* arsenic trisulfide (P-1): HSE06+D3 lattice parameter a 5.793 angstrom, unit-cell parameter b 8.855 angstrom, lattice parameter c 10.61 angstrom, crystal density 3.177 g/cm3, average nearest-neighbor distance 2.251 angstrom, minimum distance from S to its nearest neighbors 2.244 angstrom; vs observed: a = 5.758, b = 8.717, c = 10.268 Å (single crystal, single-crystal X-ray diffraction, on the paper's own axes); As2S3 (amorphous): density 3.27 g/cm³ (290 K)
* Ti<sub>2</sub>TaVN<sub>2</sub> (titanium tantalum vanadium nitride) (P4mm): PBEsol+DMFT largest long-lived d-shell local moment in the paramagnetic state 0.241 μB, largest instantaneous d-electron local moment 1.833 μB, quasiparticle mass enhancement 1/Z 1.218
* C8H10Cl2MnN4O2(010) slab (#15), terminated by 2 Cl, with 4 H (out of C2H4N2), 2 H, 2 O (out of MnC2H2O2), MnC2H2 (out of MnC2H2O2), C2N2 (out of C2H4N2) and 2 C beneath: r2SCAN+rVV10 site-projected magnetic moment of the outermost Mn atoms 4.24 μB
* TiMn<sub>2</sub>Co<sub>4</sub>Sb<sub>3</sub> (titanium manganese cobalt antimonide) (P4<sub>2</sub>/nmc): r²SCAN shear modulus G 76 GPa, E 195 GPa
* NaMgBi (P4/nmm): r2SCAN+rVV10 elastic stiffness constant C<sub>11</sub> 64.4 GPa, elastic stiffness constant C<sub>12</sub> 5.6 GPa, elastic stiffness constant C<sub>13</sub> 14.1 GPa, elastic stiffness constant C<sub>33</sub> 50.4 GPa, elastic stiffness constant C<sub>44</sub> 12.5 GPa, elastic stiffness constant C<sub>66</sub> 12.1 GPa
* AgGaS<sub>2</sub>(103) with a Cd(0001) overlayer: r2SCAN+rVV10 with HSE06 band edges (remark: this method failed a lab check: a barrier's change between two metals on one substrate) n-type SBH 1.11 eV, p-type SBH 1.16 eV
* Ce<sub>6</sub>AmO<sub>12</sub> (cerium americium oxide) (R-3): r2SCAN+U volume magnetization μ<sub>0M</sub> 0.36 T, Fermi-level spin polarization 100 %
* SrSb<sub>2</sub>F<sub>12</sub> (P-1), conduction electrons: HSE06 + spin-orbit coupling max. power factor/τ (T = 300 K) 3.5 ×10¹⁰ W/(m K² s), max. power factor/τ (T = 600 K) 9.5 ×10¹⁰ W/(m K² s), max. power factor/τ (T = 900 K) 16 ×10¹⁰ W/(m K² s)
* C<sub>8</sub>H<sub>10</sub> (P2<sub>1</sub>/c): r2SCAN+rVV10 valence-band separation E<sub>v1</sub> − E<sub>v2</sub> 0.00 eV
* BaAg<sub>8</sub>S<sub>5</sub> (barium silver sulfide) (P2<sub>1</sub>/m): r²SCAN occupation n_4d per Ag atom 9.8, occupied Ag 4d band center relative to the valence band maximum -4.21 eV, occupation n_5p per Ba atom 6.0, occupied Ba 5p band center relative to the valence band maximum -13.19 eV, occupation n_3p per S atom 5.0, occupied S 3p band center relative to the valence band maximum -3.18 eV
* YPuS3 (Pnma): r²SCAN computed direct band gap 0.29 eV, computed E<sub>g</sub> (with SOC) 0.16 eV
* UMn2Na3Te6 (C2/m): r2SCAN+rVV10 volume magnetization μ<sub>0M</sub> 0.37 T, Fermi-level spin polarization 100 %
* ThNa<sub>2</sub>TeO<sub>6</sub> (R-3): r²SCAN basal-plane hole effective mass 1.9 mₑ, hole effective mass along the c axis 1.6 mₑ
* Ga<sub>2</sub>In<sub>4</sub>AsP<sub>3</sub>Sb<sub>2</sub> (P1): r2SCAN+D3(BJ) V/N 26.6 A^3/atom
* CdC<sub>6</sub>O<sub>4</sub>Cl<sub>2</sub>·3H<sub>2</sub>O (C2/c), p-type transport: HSE06 + spin-orbit coupling (remark: The holes are so heavy that they may hop rather than move in bands, which the calculation assumes) thermopower at 300 K for a doping level of 1e+18 cm⁻³ 697 μV K⁻¹, thermopower at 300 K for a doping level of 1e+19 cm⁻³ 499 μV K⁻¹, thermopower at 300 K for a doping level of 1e+20 cm⁻³ 300 μV K⁻¹, thermopower at 300 K for a doping level of 1e+21 cm⁻³ 105 μV K⁻¹
* K<sub>3</sub>Ca<sub>2</sub>NbO<sub>6</sub> (potassium calcium niobium oxide) (C2/m): r2SCAN shifted to the HSE06 gap zero-frequency electronic refractive index 1.85, ε<sub>∞</sub> 3.43, 589 nm refractive index 1.89, birefringence in the long-wavelength limit 0.043, optical birefringence at 589 nm 0.046, reciprocal dispersive power 33
* Y6Te5S (C2/m): r2SCAN+rVV10 resistivity × MFP, worst axis 161 ×10⁻¹⁶ Ω m²
* ZrSnO<sub>4</sub> (zirconium tin oxide) (I4<sub>1</sub>/a): r²SCAN effective mass of electrons in the (001) plane 0.49 mₑ, electron effective mass m<sub>e</sub>* along the c direction 0.66 mₑ
* CsCdPO4 (P21): r²SCAN m*<sub>DOS</sub> (electrons) 0.50 mₑ, 300 K effective density of conduction-band states N<sub>C</sub> 8.9e+18 per cm³, energy separation between the two lowest conduction bands 1.25 eV, effective mass of a hole (m*<sub>h</sub>) 5.5 mₑ, hole DOS effective mass 6.7 mₑ, N<sub>V</sub> (300 K) 4.4e+20 per cm³
* AlRhF<sub>6</sub> (aluminum rhodium fluoride) (R-3): r²SCAN shear modulus G 50.8 GPa, E 117 GPa, Poisson coefficient 0.15, crystal density 4.56 g/cm3, bulk modulus B 50.9 GPa, universal anisotropy factor A<sub>U</sub> 3.3
* La6BiAs5 (C2/m): r2SCAN+rVV10 shear modulus G 41.4 GPa, E 103 GPa, Poisson coefficient 0.25, crystal density 6.42 g/cm3, bulk modulus B 67.6 GPa, universal anisotropy factor A<sub>U</sub> 0.88
* UHg2Cl5 (I4/mmm): r2SCAN+rVV10 V/N 31.2 A^3/atom
* Na4KI5 (R-3m): r²SCAN formation energy -1.64 eV per atom
* SnZnCu<sub>2</sub>Te<sub>3</sub>Se (Cm), p-type transport: r2SCAN + spin-orbit coupling (remark: The undoped crystal's own electrons and holes change the coefficient by 10 μV/K or more up to 10²⁰ per cm³ at 300 K, up to 10²⁰ at 600 K and up to 10²⁰ at 900 K, and the second set's often at heavier doping and lower temperature too. Those values, of which some even have their sign reversed, hang on the overlap, and on giving electrons and holes the same relaxation time. r2SCAN can close a real gap. HSE06 gives these bands a gap of 0.27 eV) thermopower at 600 K for a doping level of 1e+18 cm⁻³ -6 μV K⁻¹, thermopower at 600 K for a doping level of 1e+19 cm⁻³ 4 μV K⁻¹, thermopower at 600 K for a doping level of 1e+20 cm⁻³ 74 μV K⁻¹, thermopower at 600 K for a doping level of 1e+21 cm⁻³ 80 μV K⁻¹
* Ba<sub>4</sub>SeTe<sub>3</sub> (Cmmm), ε<sub>biax</sub> = -1.6% in the (001) plane: revM11 computed band gap 6.66 eV
* BaH<sub>2</sub>SiP<sub>4</sub>O<sub>14</sub> (P-1): r²SCAN elastic stiffness constant C<sub>45</sub> 0.9 GPa, elastic stiffness constant C<sub>46</sub> -3.8 GPa, elastic stiffness constant C<sub>56</sub> 1.7 GPa
* ZnSr<sub>2</sub>Ge<sub>2</sub>O<sub>7</sub> melilite, V<sub>O</sub> (q = 0), in the oxygen-rich limit, 4e position at fractional coordinates 0.36, 0.86, 0.72: r²SCAN E<sub>f</sub> 3.60 eV
* TlPt(SO4)2 (C2/m): r²SCAN maximum spin moment within an atomic sphere 0.54 μB
* pyrochlore Y2Ge2O7 (Fd-3m), temperature: 300: r²SCAN maximum directional lattice thermal conductivity at 300 K from the Boltzmann transport equation with r2SCAN 7.67 W/mK, directionally averaged lattice thermal conductivity κ<sub>l</sub> at 300 K for a monoisotopic composition (Peierls–Boltzmann equation, r2SCAN) 7.70 W/mK, four-phonon scattering fraction for heat-carrying modes at 300 K from the Boltzmann transport equation with r2SCAN 6.8 %, Λ<sub>50</sub> at 300 K (phonon BTE, r2SCAN) 46.5 nm, κ<sub>L</sub> along a at 300 K (BTE, r2SCAN) 7.67 W/mK, lattice thermal cond. κ<sub>latt</sub> ∥ b (T = 300 K, r2SCAN, Boltzmann eq.) 7.67 W/mK
* Mg2Ni3Ga (P63/mmc): r²SCAN real part of the dielectric function at 633 nm -10, imaginary part of the relative permittivity at 633 nm 16
* SrIrSb<sub>2</sub> (strontium iridium antimonide) (Immm): r2SCAN+rVV10 V/N 24.7 A^3/atom
* Ba<sub>2</sub>AuSi (barium gold silicide) (R3m): SCAN computed band gap 0.00 eV